Compound	Symmetry	Case	Theory	Remark	Result	lab value
GdIn12Al3F24 (gadolinium indium aluminum fluoride)	Fmmm	-	r2SCAN	-	crystal density 4.48 g/cm³; cohesive energy of the solid 4.21 eV per atom	-
VPdCuP2 (vanadium palladium copper phosphide)	Pmn21	-	r²SCAN+rVV10	-	crystal density 6.78 g/cm³; decomposition energy (negative if stable) 51 meV atom⁻¹; cohesive energy of the solid 4.64 eV per atom; DOS at the Fermi level 0.39 per eV per atom	-
rubidium bisulfide (RbSH)	P21/m	-	r²SCAN+rVV10	-	crystal density 2.56 g/cm³; decomposition energy (negative if stable) 13 meV atom⁻¹; cohesive energy of the solid 3.00 eV per atom	-
BaAgSb (barium silver antimonide)	P63/mmc	-	PBEsol	-	crystal density 6.699 g/cm³; mean NN distance 3.042 Å; length of lattice vector a 4.796 Å; c-axis lattice parameter 9.133 Å; Sb–neighbour distance averaged over the 3 closest atoms 2.769 Å	a = 4.837, c = 9.177 Å (diffraction)
NbMoS4 (niobium molybdenum sulfide)	P-6m2	-	rev-vdW-DF2	-	crystal density 4.80 g/cm³; decomposition energy (negative if stable) 17 meV atom⁻¹; DOS at the Fermi level 0.44 per eV per atom	-
CsNb8O14 (cesium niobium oxide)	C2/m	-	r2SCAN	-	crystal density 6.31 g/cm³; decomposition energy (negative if stable) 27 meV atom⁻¹; cohesive energy of the solid 6.62 eV per atom; DOS at the Fermi level 0.10 per eV per atom	-
Bi2GeTe4	R-3m	-	rev-vdW-DF2	-	crystal density 7.30 g/cm³; decomposition energy (negative if stable) 4 meV atom⁻¹	density = 7.54 g/cm³ (hexagonal)
CrFePt2 intermetallic	P4/mmm	-	r2SCAN	-	crystal density 14.55 g/cm³; decomposition energy (negative if stable) 23 meV atom⁻¹; cohesive energy of the solid 5.25 eV per atom; DOS at the Fermi level 0.76 per eV per atom	-
double perovskite Sr2LuBiO6	-	-	r²SCAN+rVV10	-	crystal density 7.57 g/cm³; decomposition energy (negative if stable) -60 meV atom⁻¹; cohesive energy of the solid 5.56 eV per atom	-
Ca6PtGa2 intermetallic	P-62m	-	r2SCAN	-	crystal density 3.72 g/cm³; decomposition energy (negative if stable) 53 meV atom⁻¹; cohesive energy of the solid 3.15 eV per atom; DOS at the Fermi level 0.81 per eV per atom	-
rhombohedral LaCuO3	-	-	r²SCAN+U	-	crystal density 7.21 g/cm³; decomposition energy (negative if stable) 14 meV atom⁻¹	-
dinickel silicide (Ni2Si)	I4/mmm	-	r2SCAN	-	crystal density 6.63 g/cm³; decomposition energy (negative if stable) 145 meV atom⁻¹; cohesive energy of the solid 5.04 eV per atom; DOS at the Fermi level 0.39 per eV per atom	Ni2Si (orthorhombic, Pnma): density = 7.23 g/cm³
amorphous hafnium yttrium lanthanum oxide (Y/(Hf+Y+La) = 0.4, La/(Hf+Y+La) = 0.11)	-	-	r²SCAN+rVV10	a learned potential made the glass	mass per unit volume 7.431 g/cm³; Young's modulus 126.407 GPa; average cation coordination 6.441; average bond length d_avg 2.238 Å; formation energy E_f -3.799 eV per atom	-
gamma-manganous sulfide	-	-	r2SCAN	-	crystal density 3.38 g/cm³; decomposition energy (negative if stable) -96 meV atom⁻¹; cohesive energy of the solid 4.20 eV per atom	density = 3.248 g/cm³ (wurtzite); MnS (Fm-3m): cohesive energy = 773 kJ/mol (heats of formation)
CaO3 (calcium oxide)	Aea2	-	r2SCAN	-	crystal density 3.034 g/cm³; mean NN distance 1.676 Å; length of lattice vector a 5.656 Å; lattice constant b 6.080 Å; c-axis lattice parameter 5.607 Å; mean distance between the O site and its first-shell neighbors 1.447 Å	-
Ca2ZrO3 (calcium zirconium oxide)	Pm	-	r2SCAN	-	crystal density 4.27 g/cm³; decomposition energy (negative if stable) 49 meV atom⁻¹; DOS at the Fermi level 0.10 per eV per atom	-
ZrSn2O6 (zirconium tin oxide)	P21/c	-	r²SCAN+rVV10	-	crystal density 6.45 g/cm³; decomposition energy (negative if stable) 24 meV atom⁻¹; cohesive energy of the solid 5.88 eV per atom	-
BiAuHfTe4 (bismuth gold hafnium telluride)	Cc	-	r²SCAN+rVV10	-	crystal density 8.11 g/cm³; decomposition energy (negative if stable) 73 meV atom⁻¹; cohesive energy of the solid 3.75 eV per atom	-
calcium wolframate (CaWO4)	I41/a	-	r2SCAN	-	crystal density 6.13 g/cm³; cohesive energy of the solid 6.44 eV per atom	density = 6 g/cm³ (scheelite, specific gravity of mineral)
Au2UTe6 (gold uranium telluride)	C2/m	-	r²SCAN+rVV10	-	crystal density 9.29 g/cm³; decomposition energy (negative if stable) 80 meV atom⁻¹; cohesive energy of the solid 3.51 eV per atom; DOS at the Fermi level 0.56 per eV per atom	-
amorphous La38Ti33Hf29 oxide	-	-	r²SCAN+rVV10	a learned potential made the glass	mass per unit volume 6.440 g/cm³; Young's modulus 105 GPa; average cation coordination 6.38; average bond length d_avg 2.235 Å; formation energy E_f -3.64 eV per atom	-
YSc3Ir2	Pmc21	-	r2SCAN	-	crystal density 8.04 g/cm³	-
FePdSnGeS4	P21	-	r²SCAN+rVV10	-	crystal density 5.71 g/cm³; decomposition energy (negative if stable) 53 meV atom⁻¹; cohesive energy of the solid 4.13 eV per atom	-
Mg3STe2	P-3m1	-	r2SCAN	-	crystal density 4.279 g/cm³; mean NN distance 2.827 Å; length of lattice vector a 4.037 Å; c-axis lattice parameter 9.901 Å; average Mg-site bond length (6 nearest neighbors) 2.859 Å	-
BaSrCu2S3 (barium strontium copper sulfide)	R3m	-	r2SCAN	-	crystal density 4.77 g/cm³; decomposition energy (negative if stable) 89 meV atom⁻¹; cohesive energy of the solid 4.35 eV per atom	-
SrY2O (strontium yttrium oxide)	R-3m	-	r²SCANh	-	crystal density 4.44 g/cm³; decomposition energy (negative if stable) 293 meV atom⁻¹	-
Pt6Cu5As	Immm	-	r2SCAN	-	crystal density 15.72 g/cm³; decomposition energy (negative if stable) 35 meV atom⁻¹; cohesive energy of the solid 4.90 eV per atom; DOS at the Fermi level 0.37 per eV per atom	-
InAlO3 (indium aluminum oxide)	R3m	-	r2SCAN	-	crystal density 5.80 g/cm³; decomposition energy (negative if stable) 45 meV atom⁻¹; cohesive energy of the solid 5.44 eV per atom	-
Y2MnS4 (yttrium manganese sulfide)	Fd-3m	+2% uniaxial strain along [001]	PBEsol	-	crystal density 3.657 g/cm³; mean NN distance 2.497 Å; minimum first-shell coordination distance d_min of S 2.412 Å; d_max from S to its first coordination shell 2.724 Å; mean lateral strain ε_lat -0.734 %	unstrained Y2MnS4 (orthorhombic, Cmcm): density = 3.975 g/cm³ (X-ray density)
NiPd2Au intermetallic	P4/mmm	-	PBEsol	-	crystal density 13.68 g/cm³; DOS at the Fermi level 1.41 per eV per atom	-
TaVSi2P2	P4mm	-	r2SCAN	-	crystal density 6.842 g/cm³; mean NN distance 2.485 Å; length of lattice vector a 3.366 Å; c-axis lattice parameter 7.497 Å; average P-site bond length (9 nearest neighbors) 2.700 Å	-
Cs2MgI2Cl2	I4/mmm	-	r²SCAN+rVV10	-	crystal density 4.04 g/cm³; cohesive energy of the solid 3.24 eV per atom	-